[experimental] PuSi2 (ThSi2 type, I41/amd, Z = 4): unit cell volume = 215.1 Å³
[experimental] ErPdAl (P-62m, 9 atoms per cell, 295 K, XRD): unit cell volume = 174.6 Å³